Simulation summary

At the PBEsol+DMFT level, CrAl2Y6N3 in C2/m (remark: not the ground state) shows a calculated VBM–CBM gap of 0.00 eV.

According to GW (G0W0 from r2SCAN), AlSiO3 in P-31m has a calculated VBM–CBM gap of 8.44 eV.

Experiment gives Mg0.5Zn0.5O (alloy, P63mc) a band gap of 4.5 eV (film). At the DD-RSH-CAM level, ordered Mg0.5Zn0.5O in P4/nmm shows a calculated VBM–CBM gap of 5.38 eV.

According to LDA (VWN), CaPd3B in P4mm has a calculated VBM–CBM gap of 0.00 eV.